ordered Si₀.₅Ge₀.₅ (Amm2) (+4.5% shear, axes [100] and [001]) was studied in PET-MAD-S 1.6 (machine-learned potential), where its lowest optical phonon frequency at Γ (imaginary shown as negative) equals 78.29 cm^-1.
Within r2SCAN meta-GGA, Ga₅InSc₆ (Immm) is found to have an occupation n_4s per Ga atom of 1.2, a gallium 4s band centre (filled states only, Fermi level at zero) of -6.79 eV, an occupation n_4p per Ga atom of 2.4 and a gallium 4p band centre (filled states only, Fermi level at zero) of -2.76 eV.
InSb (Cmcm) (+1% biaxial strain in the (010) plane) was studied in PET-MAD-S 1.6 (machine-learned potential) (remark: doubtful), where its cell volume per atom equals 28.6 Å³/atom. Experimentally, unstrained InSb (F-43m) has a volume of 33.85 Å³/atom (diffraction).
Ag5Zn2Ga2 (P-1) was studied in r2SCAN meta-GGA, where its cell volume per atom equals 16.4 Å³/atom.
Within HSE06 hybrid DFT, CsPbBF₄Br₂ (P4̄m2) is found to have a calculated bandgap of 3.79 eV.
C₈H₁₆F₄O₂Te (P1̄) was studied in r²SCAN+rVV10, where its calculated bandgap equals 4.75 eV.
A lanthanum-on-zinc antisite defect in AlZnLa₃S₇ (P6₃) was studied in r²SCAN with HSE06 band edges, where its number of unpaired electrons per defect of charge +1 equals 0.00, its number of unpaired electrons per defect of charge 0 equals 1, its number of unpaired electrons per defect of charge -1 equals 0.00 and its number of unpaired electrons per defect of charge -2 equals 1.
Within r²SCAN shifted to the HSE06 gap, BiRuO4 (Pc) is found to have a RI at 589 nm (along b) of 3.26, a refractive index at 589 nm nearly normal to the bc plane of 4.06 and a n(589 nm) at 4° from c of 4.15.
Within vdW-DF2, Ta₂Sn₂O₇ (Fd3̄m) is found to have a lattice parameter a of 10.893 Å. In the lab, it shows a = 10.475 Å (pyrochlore, powder).
Ca4Bi3Sb (P3m1) was studied in DFT (PBEsol), where its shear elastic modulus equals 17 GPa and its modulus of elasticity in tension equals 44 GPa.
the CdRb₂SiSe₄(100) surface (I4̄2m) was studied in r2SCAN meta-GGA, where its surface energy per unit area equals 0.24 J/m².
Within r2SCAN meta-GGA, InZnAg₂Ca (Imm2) is found to have a nearest-neighbour bond length d(Ag–Zn) of 2.53 Å, a nearest-neighbour bond length d(Zn–In) of 2.74 Å and a nearest-neighbour bond length d(Ca–Zn) of 3.23 Å.
Within HSE06 hybrid DFT, ordered TaGe₀.₂₅Sn₀.₇₅ (P4̄3m) (remark: without LO-TO splitting) is found to have a highest Γ-point phonon frequency of 242 cm^-1.
the hexagonal C (0001)/trigonal AlPO₄ (0001) interface was studied in r²SCAN+rVV10 (remark: this method failed a lab check: work of separation), where its interfacial work of separation equals 0.23 J/m².
Within r²SCAN with HSE06 band edges, substitutional zirconium on the erbium site in ScEr₃K₄O₈ (R3̄m) (remark: further charges may be stable; 4f levels left out) is found to have a (+1/0) charge transition level above the VBM of 4.61 eV and a (+1/0) charge transition level below the CBM of 0.89 eV.
Within r2SCAN meta-GGA, Sc₂CHF (P3m1) is found to have a fluorine electric field gradient (Vzz) of 0.65 ×10²¹ V/m² and an EFG asymmetry (F) of 0.00.